Task: estimate the r2SCAN+rVV10 result for MgRbScSe₃ (P2₁/m).
Answer: electron mass (along b) 0.44 m_e, electron mass (along a) 1.7 m_e and electron mass (normal to the ab plane) 14 m_e

Experiment gives O2Ti (Pbca) a volume of 10.72 Å³/atom (diffraction).
Task: estimate the GFN1-xTB (tight binding) result for brookite (O₂Ti).
Answer: volume 10 Å³ per atom

Task: estimate the EAM (force field) result for Ag₂Cu₃Pt (Pmmm).
Answer: volume 14 Å³ per atom

Experimentally, SrSnO3 (Pnma) has a surface ionisation energy of 7.923 eV (film, 11 nm, in situ UPS).
Task: estimate the DFT (r2SCAN) result for the (001) surface of orthorhombic SrSnO3 (Pnma) (ending in 2 O over O, from the bulk band edges).
Answer: surface ionization energy 6.7 eV

Task: estimate the DFT (r2SCAN) result for Sr3Ca7Pd4 (C2/m).
Answer: states at the Fermi level 0.61 per eV per atom

Q: What does r2SCAN+rVV10 give for AgK₃Np₂Se₆ (C2/m)?
A: The largest spin moment within a sphere is 3.06 μB.

Q: What does r2SCAN with hybrid band edges give for a GaN channel with an a-Si₀.₆Ge₀.₄O₂ dielectric (remark: a learned potential made the glass; this method failed a lab check: barrier for electrons)?
A: The electron barrier is 2.50 eV.

Q: What does DFT (r2SCAN) give for AsO₄Pr (I4₁/amd)?
A: The lattice thermal conductivity in its best direction at 300 K by the Boltzmann equation in r2SCAN is 14.35 W/(m K).

Q: What does HSE06 + spin-orbit coupling give for holes in orthorhombic-I HfO2 (Pbca)?
A: The highest power factor over relaxation time (300 K) is 16 ×10¹⁰ W/(m K² s), the highest power factor over relaxation time (600 K) is 36 ×10¹⁰ W/(m K² s) and the highest power factor over relaxation time (900 K) is 46 ×10¹⁰ W/(m K² s).

Q: What does r2SCAN + spin-orbit coupling give for C₃K₂N₄O₅ (P2₁/c)?
A: The r2SCAN gap with the coupling is 1.97 eV.

Task: estimate the vdW-DF-cx result for CoIr₃ (I4/mmm) (remark: doubtful: it includes the strain energy of another functional's geometry).
Answer: formation energy 0.0 eV per atom

Task: estimate the hybrid DFT (HSE06) result for Vac_Se⁰ (site 1 of 3) in Hg₇Se₃Te₄ (Cm) (supercell size: 42 atoms, reference: pure elements) (remark: doubtful: it includes the strain energy of another functional's geometry).
Answer: formation energy 1.5 eV